How well do first-principles methods describe orthorhombic Ag2Se?

Volume: calculated: HSEsol 19.38 Å³/atom; PET-MAD-S 1.6 (machine-learned potential) 20.07 Å³/atom; GGA-PBEsol 19.05 Å³/atom; GGA-PBE 20.55 Å³/atom; MACE-MPA-0+D3(BJ) (machine-learned potential) 19.47 Å³/atom; r²SCAN 20.11 Å³/atom; SCAN+rVV10 19.51 Å³/atom; PET-OMAD-S (machine-learned potential) 18.95 Å³/atom; r2SCAN+rVV10 19.63 Å³/atom; r2SCAN+D4 19.74 Å³/atom | expt.: 19.80 Å³/atom (diffraction); 19.86 Å³/atom (290 K, diffraction)
Thermal expansion at 300 K: calculated: r²SCAN 17.36 10⁻⁶/K; GGA-PBEsol 18.67 10⁻⁶/K; PET-OMAD-S (machine-learned potential) 23.59 10⁻⁶/K | expt.: 31.8 10⁻⁶/K (orthorhombic, 295 to 373 K, average over axes, X-ray diffraction); 35.4 10⁻⁶/K (α, orthorhombic, 298 K)
Entropy at 300 K: calculated: r²SCAN 148.4 J/(K mol Ag2Se); PET-OMAD-S (machine-learned potential) 142.6 J/(K mol Ag2Se); GGA-PBEsol 142.7 J/(K mol Ag2Se) | expt.: 151 J/(mol K) (standard entropy, orthorhombic, 298 K)
Formation energy: calculated: HSEsol -0.148 eV/atom; SCAN+rVV10 -0.082 eV/atom; r2SCAN+D4 -0.132 eV/atom; GGA-PBE -0.072 eV/atom; MACE-MPA-0+D3(BJ) (machine-learned potential) -0.076 eV/atom; GGA-PBEsol -0.053 eV/atom; r2SCAN+rVV10 -0.125 eV/atom; PET-MAD-S 1.6 (machine-learned potential) -0.132 eV/atom; r²SCAN -0.133 eV/atom | expt.: -38 kJ/mol, or -0.131 eV/atom (formation enthalpy, 298 K)
Band gap: calculated: LDA 0.00 eV; GGA-PBEsol 0.00 eV; HSEsol 0.00 eV; revTPSS 0.00 eV; SCAN+rVV10 0.00 eV; HSE06 0.00 eV; AM05 0.00 eV; r²SCAN 0.00 eV; GGA-PBE 0.00 eV; r2SCAN+rVV10 0.00 eV; revPBE 0.00 eV; r2SCAN+D4 0.00 eV; PW91 0.00 eV; MS2 0.00 eV | expt.: 0.2 eV (polycrystal)
Heat capacity at 300 K: calculated: GGA-PBEsol 75.3 J/(K mol Ag2Se); r²SCAN 75.21 J/(K mol Ag2Se); PET-OMAD-S (machine-learned potential) 76.86 J/(K mol Ag2Se) | expt.: 81.76 J/(mol K) (heat capacity, 298 K)